Experiment gives ZnGa2O4 (Fd-3m) a thermal conductivity of 22.1 W/(m K) (single crystal, 295 K, laser flash diffusivity) and a thermal conductivity of 22.9 W/(m K) (single crystal, 295 K, 2-omega method). spinel ZnGa2O4 (Fd-3m) (temperature: 300) was studied in Boltzmann equation in PET-MAD, on a structure that the potential relaxed and DFT didn't, where its fractional contribution of the wave-like channel to κph at T = 300 K from the BTE using a machine-learning potential (MLP) equals 3.77 %, its four-phonon scattering rate normalized to the total rate for heat-carrying phonons at 300 K (BTE with MLP force constants) equals 5.8 %, its phonon mean-free-path at a normalised accumulated thermal conductivity of 0.5 at 300 K (Peierls–Boltzmann equation, ML interatomic potential) equals 106.8 nm, its a-axis lattice thermal conductivity at 300 K (BTE, machine-learned potential) equals 20.56 W/m-K, its κ_lat along the b axis at 300 K from the phonon Boltzmann equation with a machine-learned potential equals 20.56 W/m-K and its lattice thermal conductivity κL in the c direction at 300 K from the phonon BTE with a machine learning interatomic potential equals 20.56 W/m-K.
Within Boltzmann equation in PET-MAD, on a structure that the potential relaxed and DFT didn't, tetragonal MgZnS2 (#115) (temperature: 300) is found to have a fractional contribution of the wave-like channel to κph at T = 300 K from the BTE using a machine-learning potential (MLP) of 0.34 %, a four-phonon scattering rate normalized to the total rate for heat-carrying phonons at 300 K (BTE with MLP force constants) of 9.0 %, a phonon mean-free-path at a normalised accumulated thermal conductivity of 0.5 at 300 K (Peierls–Boltzmann equation, ML interatomic potential) of 110.6 nm, an a-axis lattice thermal conductivity at 300 K (BTE, machine-learned potential) of 22.37 W/m-K, a κ_lat along the b axis at 300 K from the phonon Boltzmann equation with a machine-learned potential of 22.37 W/m-K and a lattice thermal conductivity κL in the c direction at 300 K from the phonon BTE with a machine learning interatomic potential of 17.12 W/m-K.
Within Boltzmann equation in PET-MAD, on a structure that the potential relaxed and DFT didn't, orthorhombic Cu2MgO3 (#59) (temperature: 300) is found to have a fractional contribution of the wave-like channel to κph at T = 300 K from the BTE using a machine-learning potential (MLP) of 3.15 %, a four-phonon scattering rate normalized to the total rate for heat-carrying phonons at 300 K (BTE with MLP force constants) of 8.1 %, a phonon mean-free-path at a normalised accumulated thermal conductivity of 0.5 at 300 K (Peierls–Boltzmann equation, ML interatomic potential) of 54.1 nm, an a-axis lattice thermal conductivity at 300 K (BTE, machine-learned potential) of 11.32 W/m-K, a κ_lat along the b axis at 300 K from the phonon Boltzmann equation with a machine-learned potential of 19.67 W/m-K and a lattice thermal conductivity κL in the c direction at 300 K from the phonon BTE with a machine learning interatomic potential of 10.73 W/m-K.
Within Boltzmann equation in PET-MAD, on a structure that the potential relaxed and DFT didn't, Li2MgSiS4 (I-4) (temperature: 300) is found to have a fractional contribution of the wave-like channel to κph at T = 300 K from the BTE using a machine-learning potential (MLP) of 1.04 %, a four-phonon scattering rate normalized to the total rate for heat-carrying phonons at 300 K (BTE with MLP force constants) of 11.1 %, a phonon mean-free-path at a normalised accumulated thermal conductivity of 0.5 at 300 K (Peierls–Boltzmann equation, ML interatomic potential) of 84.0 nm, an a-axis lattice thermal conductivity at 300 K (BTE, machine-learned potential) of 9.56 W/m-K, a κ_lat along the b axis at 300 K from the phonon Boltzmann equation with a machine-learned potential of 9.56 W/m-K and a lattice thermal conductivity κL in the c direction at 300 K from the phonon BTE with a machine learning interatomic potential of 12.84 W/m-K.
cubic HfCoAs (#216) (temperature: 300) was studied in Boltzmann equation in PET-MAD, on a structure that the potential relaxed and DFT didn't, where its fractional contribution of the wave-like channel to κph at T = 300 K from the BTE using a machine-learning potential (MLP) equals 0.37 %, its four-phonon scattering rate normalized to the total rate for heat-carrying phonons at 300 K (BTE with MLP force constants) equals 4.3 %, its phonon mean-free-path at a normalised accumulated thermal conductivity of 0.5 at 300 K (Peierls–Boltzmann equation, ML interatomic potential) equals 58.8 nm, its a-axis lattice thermal conductivity at 300 K (BTE, machine-learned potential) equals 12.95 W/m-K, its κ_lat along the b axis at 300 K from the phonon Boltzmann equation with a machine-learned potential equals 12.95 W/m-K and its lattice thermal conductivity κL in the c direction at 300 K from the phonon BTE with a machine learning interatomic potential equals 12.95 W/m-K.
triclinic Zn2PdAs2O8 (#2) (temperature: 300) was studied in Boltzmann equation in PET-MAD, on a structure that the potential relaxed and DFT didn't, where its fractional contribution of the wave-like channel to κph at T = 300 K from the BTE using a machine-learning potential (MLP) equals 4.24 %, its four-phonon scattering rate normalized to the total rate for heat-carrying phonons at 300 K (BTE with MLP force constants) equals 8.0 %, its phonon mean-free-path at a normalised accumulated thermal conductivity of 0.5 at 300 K (Peierls–Boltzmann equation, ML interatomic potential) equals 36.6 nm, its a-axis lattice thermal conductivity at 300 K (BTE, machine-learned potential) equals 8.20 W/m-K, its κ_lat along the b axis at 300 K from the phonon Boltzmann equation with a machine-learned potential equals 5.54 W/m-K and its lattice thermal conductivity κL in the c direction at 300 K from the phonon BTE with a machine learning interatomic potential equals 4.17 W/m-K.
Li2ZnGeO2NF (P2221) (temperature: 300) was studied in Boltzmann equation in PET-MAD, on a structure that the potential relaxed and DFT didn't, where its fractional contribution of the wave-like channel to κph at T = 300 K from the BTE using a machine-learning potential (MLP) equals 1.69 %, its four-phonon scattering rate normalized to the total rate for heat-carrying phonons at 300 K (BTE with MLP force constants) equals 4.4 %, its phonon mean-free-path at a normalised accumulated thermal conductivity of 0.5 at 300 K (Peierls–Boltzmann equation, ML interatomic potential) equals 82.2 nm, its a-axis lattice thermal conductivity at 300 K (BTE, machine-learned potential) equals 23.56 W/m-K, its κ_lat along the b axis at 300 K from the phonon Boltzmann equation with a machine-learned potential equals 7.28 W/m-K and its lattice thermal conductivity κL in the c direction at 300 K from the phonon BTE with a machine learning interatomic potential equals 24.72 W/m-K.
In experiments on LiGaS2 (Pna21), the thermal conductivity is 8.44 W/(m K) (along a, 296.5 K, laser flash) and the thermal conductivity is 10.06 W/(m K) (along c, 296.6 K, laser flash). Within Boltzmann equation in PET-MAD, on a structure that the potential relaxed and DFT didn't, LiGaS2 (Pna21) (temperature: 300) is found to have a fractional contribution of the wave-like channel to κph at T = 300 K from the BTE using a machine-learning potential (MLP) of 1.34 %, a four-phonon scattering rate normalized to the total rate for heat-carrying phonons at 300 K (BTE with MLP force constants) of 10.8 %, a phonon mean-free-path at a normalised accumulated thermal conductivity of 0.5 at 300 K (Peierls–Boltzmann equation, ML interatomic potential) of 96.4 nm, an a-axis lattice thermal conductivity at 300 K (BTE, machine-learned potential) of 11.21 W/m-K, a κ_lat along the b axis at 300 K from the phonon Boltzmann equation with a machine-learned potential of 10.25 W/m-K and a lattice thermal conductivity κL in the c direction at 300 K from the phonon BTE with a machine learning interatomic potential of 12.60 W/m-K.